Laboratory data

Q: What unit-cell volume has been measured for Cs3Sc2Cl9 (Cs3Tl2Cl9 type, R-3c, hexagonal axes, 84 atoms per cell, Guinier powder diffraction)?
A: 2531 Å³.

Q: What unit-cell volume has been measured for Fe2TiO4 (inverse spinel, Fd-3m, 56 atoms per cell, synthetic)?
A: 622 Å³.

Q: What unit-cell volume has been measured for CeGa2 (AlB2 type, P6/mmm, Z = 1)?
A: 69.06 Å³.

Task: give the experimental result for RbInSe2O6 (Pnma, 40 atoms per cell, 200 K, diffraction).
Answer: unit-cell volume 670.7 Å³

Task: give the experimental result for K3Ta3Si2O13 (P-62m, Z = 2, diffraction).
Answer: unit-cell volume 560.4 Å³

Q: What unit-cell volume has been measured for CuH2Pb2Br3O2 (I41/acd, 160 atoms per cell, 298 K, diffraction)?
A: 3183 Å³.

Task: give the experimental result for LaInPd2 (P63/mmc, 8 atoms per cell, powder X-ray diffraction).
Answer: unit-cell volume 175.2 Å³

Task: give the experimental result for Cs2CdSe2O6 (R-3m, hexagonal axes, Z = 3, 298 K, diffraction).
Answer: unit-cell volume 611.3 Å³

Task: give the experimental result for CdI2 (CdI2 type, P-3m1, Z = 1).
Answer: unit-cell volume 107.1 Å³

Task: give the experimental result for C6H2O2NICl2 (Pnma, Z = 4, 90 K, diffraction).
Answer: unit-cell volume 868.9 Å³

Q: What unit-cell volume has been measured for Y2Si3Rh (P63/mmc, 24 atoms per cell)?
A: 443.3 Å³.

Q: What unit-cell volume has been measured for Cs6Bi4O9 (P-1, Z = 2, diffraction)?
A: 948.9 Å³.